Calculated properties

r²SCAN predicts that Y₂Ni₃AuSi₄ in #115 has a ΔE_hull of 5 meV/atom, a cohesive energy per atom of 5.24 eV/atom, a DOS(E_F) of 0.36 per eV per atom, a Sommerfeld constant without mass enhancement of 8.5 mJ/(mol K²), a ρ of 7.12 g/cc and an E_form (SOC) of -0.818 eV/atom.
PBEsol+DMFT predicts that Mg3ZrRh4 in P4/mmm has a γ of 7.656 mJ/(mol K²).
r²SCAN predicts that Sr₂Ca₆IrAu in #225 has a ΔE_hull of 36 meV/atom, a cohesive energy per atom of 2.96 eV/atom, a DOS(E_F) of 0.64 per eV per atom, a Sommerfeld constant without mass enhancement of 15.1 mJ/(mol K²), a ρ of 3.50 g/cc and an E_form (SOC) of -0.287 eV/atom.
r2SCAN+rVV10 gives C5HF4N in Pnma an isochoric molar heat capacity at 50 K of 40 J/(mol K), an isochoric molar heat capacity at 100 K of 65 J/(mol K), an isochoric molar heat capacity at 200 K of 107 J/(mol K), an isochoric molar heat capacity at 298 K of 140 J/(mol K), an isochoric molar heat capacity at 600 K of 205 J/(mol K) and an isochoric molar heat capacity at 1000 K of 240 J/(mol K).
PBEsol+DMFT predicts that TaCoNiGa in #216 has a γ of 12.788 mJ/(mol K²).
r²SCAN predicts that Cu₈In₃Sn in #160 has a ΔE_hull of 26 meV/atom, a cohesive energy per atom of 3.47 eV/atom, a DOS(E_F) of 0.19 per eV per atom, a Sommerfeld constant without mass enhancement of 5.3 mJ/(mol K²), a ρ of 9.10 g/cc and an E_form (SOC) of -0.005 eV/atom.
r2SCAN+rVV10 predicts that CsFeS₂ in #71 has an isochoric molar heat capacity at 50 K of 38.4 J/(mol K), an isochoric molar heat capacity at 100 K of 61.2 J/(mol K), an isochoric molar heat capacity at 200 K of 83.6 J/(mol K), an isochoric molar heat capacity at 298 K of 91.6 J/(mol K), an isochoric molar heat capacity at 600 K of 97.6 J/(mol K) and an isochoric molar heat capacity at 1000 K of 98.8 J/(mol K).
GGA-PBEsol gives β-beryllium monoxide (BeO) a lowest optical phonon frequency at Γ (imaginary shown as negative) of 180.9 1/cm, a relative permittivity ε_r (electronic contribution, averaged over directions) of 3.045, an average linear thermal expansion coefficient at 300 K of 4.294 ppm/K, a Grüneisen γ(300 K) of 0.860, a C_p at 300 K of 26.28 J/(mol K) and a S at 298.15 K of 14.840 J/(mol K). When BeO (P63mc) is measured, the linear thermal expansion coefficient is 5.5 10⁻⁶/K (polycrystal, 293 K), the heat capacity is 26.18 J/(mol K) (ceramic) and the standard entropy is 13.8 J/(mol K) (298 K). When BeO (bromellite, P63mc) is measured, the Grüneisen parameter is 1.27 (298 K). When BeO (wurtzite, P63mc) is measured, the electronic permittivity is 2.95.
PBEsol+DMFT gives the (001) surface of RuCo2Ni2 in C2/m (10.6 Å film) a γ of 75.00 mJ/(mol K²).
r²SCAN gives Zr4CuGe in I422 a ΔE_hull of 28 meV/atom, a cohesive energy per atom of 5.53 eV/atom, a DOS(E_F) of 1.22 per eV per atom, a Sommerfeld constant without mass enhancement of 17.28 mJ/(mol K²) and a ρ of 7.06 g/cc.
PBEsol+DMFT predicts that Y₂PdAg in #123 (-2% (110) biaxial strain) has a γ of 7.776 mJ/(mol K²).
GGA-PBEsol predicts that ordered Si₀.₈₇₅Sn₀.₁₂₅ in #121 has a lowest optical phonon frequency at Γ (imaginary shown as negative) of 101.6 1/cm, an average linear thermal expansion coefficient at 300 K of 2.361 ppm/K, a Grüneisen γ(300 K) of 0.376, a C_p at 300 K of 20.66 J/(mol K) and a S at 298.15 K of 22.77 J/(mol K).
r2SCAN, harmonic, at constant volume gives KAu₂Cd₃ in #191 a C_v (r2SCAN, harmonic, T = 298 K) of 147.0 J/(mol K).
GGA-PBEsol gives WMo₂Cr in #123 a S at 298.15 K of 116.12 J/(mol K).
PBEsol+DMFT predicts that CaLaNi4As4 in P4/mmm has a γ of 12.63 mJ/(mol K²).
r²SCAN predicts that MnFe₃Te₄ in #8 has an isochoric molar heat capacity at 50 K of 80.8 J/(mol K), an isochoric molar heat capacity at 100 K of 144.0 J/(mol K), an isochoric molar heat capacity at 200 K of 182.4 J/(mol K), an isochoric molar heat capacity at 298 K of 191.2 J/(mol K), an isochoric molar heat capacity at 600 K of 197.6 J/(mol K) and an isochoric molar heat capacity at 1000 K of 198.4 J/(mol K).